First-principles data

According to r²SCAN+U, Fe2Cr3O8 (P4332) has a volume of 10.8 Å³ per atom. At the PET-OMAD-S (machine-learned potential) level, zinc-blende AlP (F-43m) (-1.6% biaxial strain in the (110) plane) shows a volume of 20.0 Å³ per atom. According to r²SCAN+D4, TeCl (Cm) has a volume of 31.0 Å³ per atom. At the r²SCAN level, MnNi4Ga (Cmcm) shows a volume of 11.4 Å³ per atom. According to TPSS, ordered Sr0.25Ca0.75O (Pm-3m) has a volume of 14.9 Å³ per atom. At the r²SCAN+rVV10 level, NbSb (P-6m2) shows a volume of 21.0 Å³ per atom. At the PET-OMat-S (machine-learned potential) level, Ru3Ir (P-6m2) shows a volume of 13.9 Å³ per atom. According to HSE06, GaAlGeO5 (C2/m) has a volume of 11.0 Å³ per atom. According to PBE, BaPd2P2 (P4/mmm) (at 2 GPa) has a volume of 20.4 Å³ per atom. At the r²SCAN+rVV10 level, PbCl4 (P-43m) shows a volume of 29.7 Å³ per atom. As measured, PbCl4 (C2/c) has a volume of 30.40 Å³/atom (150 K, diffraction). According to LDA, BaZn2WN4 (I-42m) has a volume of 13.6 Å³ per atom. At the PBE level, TbRhIn (P-62m) shows a volume of 21.6 Å³ per atom. Experiment gives it a volume of 21.02 Å³/atom (diffraction). At the SCAN level, LiPt3 (Pm-3m) shows a volume of 13.8 Å³ per atom. At the r²SCAN+U level, Mn2(BF4)F3 (C2) shows a volume of 12.8 Å³ per atom. At the PBEsol level, hexagonal TaB2 shows a volume of 9.0 Å³ per atom. When TaB2 (P6/mmm) is measured, the volume is 8.81 Å³/atom (diffraction). At the r²SCAN level, cubic KCaF3 shows a volume of 17.3 Å³ per atom.